Computed values

Within PBEsol, TaNbCN (space group #156) is found to have an elastic constant C13 of 195.0 GPa, an elastic constant C33 of 706.9 GPa, an elastic constant C44 of 212.1 GPa, a direction-averaged ω_p of 4.969 eV, an ab-plane unscreened plasma frequency of 5.262 eV and a bare c-axis plasma frequency ω_p,c of 4.323 eV.

Within HSE06, SbPO₄ (space group #8) (remark: without LO-TO splitting) is found to have a highest Γ-point phonon frequency of 1064 cm^-1. In experiments on SbPO4 (monoclinic layered, P21/m), the highest zone-centre phonon is 1053 cm⁻¹ (powder, 300 K, Raman scattering).

Within PBEsol, for the best-conducting or the mean polarisation, the V-Pd compound V₂Pd (space group #129) (wavelength: 633, thickness: 10) is found to have a lowest plasmon energy (best-conducting or mean polarization) of 10.75 eV.

tetragonal LaC₂ was studied in r2SCAN, where its cell volume per atom equals 17.1 Å³/atom. In experiments on it, the volume is 16.95 Å³/atom (diffraction).

A sheet of HfSnSe2Te2 (space group Pm) (1 layer) was studied in PBE+D3(BJ), where its cleavage energy equals 0.35 J m⁻².

Within learned potential, on a structure that it relaxed and DFT didn't, a (101̄2) slab of Ni-Cu-Zn compound NiCu₂Zn₃ (space group #164) is found to have a ΔE_ads of H* (MLFF energy, MLFF-optimised geometry) of -0.32 eV, a CH₃ adsorption energy from relaxation with a machine-learned potential of 0.93 eV and a hydrogen adsorption energy minus CH₃ adsorption energy, relaxed and evaluated with a machine-learning interatomic potential of -1.26 eV.

Within r2SCAN, TlPaF6 (space group P2/m) is found to have a crystal density of 6.72 g/cm³, a ΔE vs. competing phases of 1 meV atom⁻¹ and an E_coh of 5.27 eV atom⁻¹.

Within SevenNet-l3i5 (machine-learned potential), Ti2RuAl (space group P4/mmm) is found to have a lowest zone-centre optic mode frequency (negative when imaginary) of 131.3 cm^-1.

Within PBEsol, 3C-SiC (space group #216) (+4.5% biaxial strain in the (110) plane) is found to have a calculated E_g (direct) of 3.754 eV. As measured, unstrained SiC (cubic, F-43m) has a smallest direct gap of 6.0 eV (300 K).

Within HSE06, In₃AsSe₃ (space group #156) is found to have a calculated E_g of 0.08 eV.

Within PBE, RbNbF6 (space group R-3m) is found to have a cell volume per atom of 18.6 Å³/atom.

Within r2SCAN, LiRhSb (space group P4/nmm) is found to have an electrical resistivity due to phonon scattering at 300 K along the least resistive direction of 41.55 micro-ohm cm.

NaInO₂ (sodium indium oxide) (space group #166) was studied in LAK, where its calculated E_g equals 1.33 eV. Experiment gives NaInO2 (layered structure) a band gap of 3.9 eV.

Within PBEsol+DMFT at 600 K with a fixed double counting, VO₂ (vanadium oxide) (space group #60) (double counting: fixed, kelvin: 600) is found to have a magnetic-ion PDOS normalized to the total DOS at the poorer DMFT gap edge (0 when the gap is absent or determined by a wide band) of 0.0 %.

Within PET-OMAD-S (machine-learned potential), the Cs-Au compound CsAu (space group #221) is found to have a B_0 of 15 GPa.

ZrICl (space group #12) was studied in r²SCAN+rVV10, where its magnetic moment equals 0.00 μ_B/atom.